Simulation summary

## rhombohedral Al4C3 (R-3m), -2.4% biaxial strain in the (0001) plane
DFT (PBEsol) results
volume per atom: 11.0 Å³ per atom
observed: unstrained Al4C3 (R-3m): volume = 11.42 Å³/atom (diffraction)

## half-Heusler LuPdSb
PET-OMAD-S (machine-learned potential) results
volume per atom: 22.3 Å³ per atom

## TaVC2 (R-3m)
DFT (r2SCAN) results
volume per atom: 10.1 Å³ per atom

## orthorhombic RbH$_2$SBr (Pmma)
r²SCAN+rVV10 results
volume per atom: 26.7 Å³ per atom

## hexagonal GaN, -1% strain applied along the [0001] axis
Stillinger-Weber (force field) results
volume per atom: 11.4 Å³ per atom
observed: unstrained GaN (P63mc): volume = 11.52 Å³/atom (diffraction)

## tetragonal Sr$_2$CuO$_4$ (I4/mmm)
r²SCAN+rVV10 results
volume per atom: 12.8 Å³ per atom

## GdRh5In4 (P4/m)
DFT (r2SCAN) results
volume per atom: 17.2 Å³ per atom

## KNa2Ag2Cl5 (I4/mmm)
DFT (r2SCAN) results
volume per atom: 23.4 Å³ per atom

## tetragonal ZnSb$_2$O$_6$ (P4$_2$/mnm)
hybrid DFT (HSE06) results
volume per atom: 11.3 Å³ per atom
observed: volume = 11.19 Å³/atom (diffraction)

## hexagonal ZrRuSb (P$\bar{6}$2m), spin-restricted
DFT (r2SCAN) results
volume per atom: 19.1 Å³ per atom

## monoclinic Li$_6$AlP$_3$ (Cm)
LAK results
volume per atom: 15.0 Å³ per atom

## orthorhombic CaAuZn (Pnma)
DFT (PBE) results
volume per atom: 21.8 Å³ per atom

## Fe3Co4Ga (P4/mmm)
DFT (r2SCAN) results
volume per atom: 11.5 Å³ per atom

## SrFeO3 (C2/m)
DFT (r2SCAN) results
volume per atom: 12.1 Å³ per atom

## tetragonal BaIn$_2$Se (P4/mmm)
r²SCAN+rVV10 results
volume per atom: 31.8 Å³ per atom

## tetragonal RhPtIr$_2$ (P4/mmm)
DFT (r2SCAN) results
volume per atom: 14.7 Å³ per atom

## rutile SnO$_2$
DFT (PBEsol) results
volume per atom: 12.2 Å³ per atom
observed: volume = 11.91 Å³/atom (diffraction)

## rhombohedral Zn$_2$SnGeO$_6$ (R3)
DFT (r2SCAN) results
volume per atom: 10.6 Å³ per atom

## rhombohedral GaO(OH) (R3m)
DFT (PBEsol) results
volume per atom: 8.7 Å³ per atom
observed: GaO(OH) (Pnma): volume = 8.19 Å³/atom (diffraction)

## rhombohedral Rb$_2$KAu$_3$P$_2$ (R$\bar{3}$m)
r²SCAN+rVV10 results
volume per atom: 27.9 Å³ per atom

## Ba2Eu2Cu2Ti2O11 (P4/mmm)
DFT (r2SCAN) results
volume per atom: 12.5 Å³ per atom
observed: volume = 12.52 Å³/atom (diffraction)

## Na3Ag3Sb2 (R-3m)
DFT (PBE) results
volume per atom: 26.5 Å³ per atom

## zinc-blende InSb (F$\bar{4}$3m)
PBE+D3(BJ) results
volume per atom: 35.4 Å³ per atom
observed: volume = 33.85 Å³/atom (diffraction)

## monoclinic AgCl$_2$ (P2/c)
hybrid DFT (HSE06) results
volume per atom: 29.5 Å³ per atom